Xe has no positive electron affinity: its atomic anion is unbound. For Cs, the electron affinity is 0.47 eV. Ba has an electron affinity of 0.14 eV. La has an electron affinity of 0.56 eV. Ce has an electron affinity of 0.60 eV. The element Pr has an electron affinity of 0.11 eV. What is the electron affinity of Nd? It is 0.097 eV. For Eu, the electron affinity is 0.12 eV. Gd's electron affinity is 0.21 eV. The electron affinity of Tb is 0.13 eV.